Simulation summary

helvite (Be3Mn4Si3O12S) by AM05 → elastic constant C33 160 GPa, elastic constant C44 52.0 GPa, elastic constant C66 52.0 GPa
rock-salt europium(II) selenide by DFT-PBEsol → elastic constant C33 139 GPa, elastic constant C44 23.6 GPa, elastic constant C66 23.6 GPa [measured: C44 = 22.8 GPa (NaCl type, single crystal)]
MnCoSi4 (P4/mmm) by DFT-PBEsol → elastic constant C33 434.6 GPa, elastic constant C44 109.8 GPa, max. atomic spin moment m_s 0.085 μ_B, polycrystalline Poisson's ratio ν (Hill average) 0.266, speed of sound (longitudinal, polycrystalline) 8.044 km s⁻¹, v_t (polycrystal) 4.541 km s⁻¹
post-perovskite CaPtO3 by BEEF-vdW → elastic constant C33 280 GPa, elastic constant C44 58.8 GPa, elastic constant C66 68.9 GPa
thorium oxide (ThO2) (#225) by r²SCAN+rVV10 → elastic constant C33 376 GPa, elastic constant C44 78.7 GPa, elastic constant C66 78.7 GPa [measured: C44 = 79.7 GPa (fluorite, single crystal, 300 K, ultrasonic pulse-echo)]
pyrite-type platinum diarsenide by DFT-PBEsol → elastic constant C33 326 GPa, elastic constant C44 74.0 GPa, elastic constant C66 74.0 GPa
natalyite (NaVSi2O6) by PBE+D3 → elastic constant C33 258 GPa, elastic constant C44 58.6 GPa, elastic constant C66 92.8 GPa
NaAgF6 (#148) by DFT (LDA) → elastic constant C33 50.71 GPa, elastic constant C44 16.24 GPa, polycrystalline Poisson's ratio ν (Hill average) 0.364, speed of sound (longitudinal, polycrystalline) 3.583 km s⁻¹, v_t (polycrystal) 1.657 km s⁻¹, θ_D from elastic constants 240.7 K
NbTa2SiC4 (#156) by DFT-HSE06 → elastic constant C33 357.7 GPa, elastic constant C44 67.24 GPa, polycrystalline Poisson's ratio ν (Hill average) 0.319, speed of sound (longitudinal, polycrystalline) 6.349 km s⁻¹, v_t (polycrystal) 3.276 km s⁻¹, θ_D from elastic constants 464.1 K
Cd4HgSeTe4 (I-4m2) by DFT-PBEsol → elastic constant C33 53.37 GPa, elastic constant C44 19.96 GPa, polycrystalline Poisson's ratio ν (Hill average) 0.352, speed of sound (longitudinal, polycrystalline) 3.159 km s⁻¹, v_t (polycrystal) 1.511 km s⁻¹, θ_D from elastic constants 157.8 K
La2PbI2 (#166) by rev-vdW-DF2 → elastic constant C33 25.85 GPa, elastic constant C44 9.39 GPa, polycrystalline Poisson's ratio ν (Hill average) 0.269
Ir2Si3 (P-3m1) by HSEsol → elastic constant C33 337.0 GPa, elastic constant C44 79.21 GPa, polycrystalline Poisson's ratio ν (Hill average) 0.383, speed of sound (longitudinal, polycrystalline) 5.420 km s⁻¹, v_t (polycrystal) 2.361 km s⁻¹, θ_D from elastic constants 328.3 K
Pt4AuCu (P4/mmm) by DFT-PBEsol → elastic constant C33 282.1 GPa, elastic constant C44 71.96 GPa, direction-averaged ω_p 6.210 eV, in-plane Drude plasma frequency 6.660 eV, Drude ħω_p (c-axis component) 5.193 eV, orientationally averaged ρλ figure of merit 6.044 10⁻¹⁶ Ω m²
SrCuSn (P63/mmc) by DFT-PBEsol → elastic constant C33 43.69 GPa, elastic constant C44 25.31 GPa, polycrystalline Poisson's ratio ν (Hill average) 0.318, speed of sound (longitudinal, polycrystalline) 3.591 km s⁻¹, v_t (polycrystal) 1.855 km s⁻¹, θ_D from elastic constants 207.9 K
RbMgAgTe2 (#119) by SOGGA → elastic constant C33 35.90 GPa, elastic constant C44 8.95 GPa, polycrystalline Poisson's ratio ν (Hill average) 0.289, speed of sound (longitudinal, polycrystalline) 2.748 km s⁻¹, v_t (polycrystal) 1.496 km s⁻¹, θ_D from elastic constants 159.3 K
SrLaPd2Sb2 (#164) by DFT-PBEsol → elastic constant C33 79.48 GPa, elastic constant C44 30.23 GPa, polycrystalline Poisson's ratio ν (Hill average) 0.332, speed of sound (longitudinal, polycrystalline) 3.817 km s⁻¹, v_t (polycrystal) 1.915 km s⁻¹, θ_D from elastic constants 217.1 K